crystal  space group  method  result  experiment
orthorhombic ruthenium diboride (RuB2)  -  PBEsol+DMFT  electronic heat capacity coefficient γ 1.482 mJ/(mol K²)  Sommerfeld coefficient 1.65 mJ/(mol K²) (from 0.085 to 3 K, from the heat capacity, on a polycrystal)
TlEuS2  R-3m  r²SCAN+rVV10  energy above hull 34 meV/atom; cohesive energy 4.16 eV/atom; states at Fermi level 0.65 per eV per atom; unenhanced Sommerfeld coefficient 6.16 mJ/(mol K²); density 6.58 g/cm³; formation energy with spin-orbit coupling -1.415 eV/atom  -
AlMnZr  No. 74  r²SCAN  cohesive energy 4.59 eV/atom; states at Fermi level 0.68 per eV per atom; unenhanced Sommerfeld coefficient 4.77 mJ/(mol K²); density 5.51 g/cm³  -
PbBa₄Cl₁₀  No. 166  r²SCAN+rVV10  isochoric heat capacity (50 K) 160 J/(mol K); isochoric heat capacity (100 K) 285 J/(mol K); isochoric heat capacity (200 K) 348 J/(mol K); isochoric heat capacity (298 K) 362 J/(mol K); isochoric heat capacity (600 K) 370 J/(mol K); isochoric heat capacity (1000 K) 374 J/(mol K)  -
Sn₂Mg₂As₃P  No. 5  r²SCAN+rVV10  vibrational entropy (50 K) 34.4 J/(mol K); vibrational entropy (100 K) 92.8 J/(mol K); vibrational entropy (200 K) 192.0 J/(mol K); vibrational entropy (298 K) 262.4 J/(mol K); vibrational entropy (600 K) 395.2 J/(mol K); vibrational entropy (1000 K) 496.0 J/(mol K)  -
SnIn₃Zn₄Ba₂  No. 115  r²SCAN  energy above hull 58 meV/atom; cohesive energy 2.44 eV/atom; states at Fermi level 0.43 per eV per atom; unenhanced Sommerfeld coefficient 10.1 mJ/(mol K²); density 6.50 g/cm³; formation energy with spin-orbit coupling -0.403 eV/atom  -
Zr6TaRh5  Immm  r²SCAN  energy above hull 75 meV/atom; cohesive energy 6.43 eV/atom; states at Fermi level 0.76 per eV per atom; unenhanced Sommerfeld coefficient 21.6 mJ/(mol K²); density 9.58 g/cm³; formation energy with spin-orbit coupling -0.652 eV/atom  -
AgPtY₂  No. 225  r²SCAN  energy above hull 36 meV/atom; cohesive energy 5.01 eV/atom; states at Fermi level 0.61 per eV per atom; unenhanced Sommerfeld coefficient 5.76 mJ/(mol K²); density 8.99 g/cm³; formation energy with spin-orbit coupling -0.805 eV/atom  -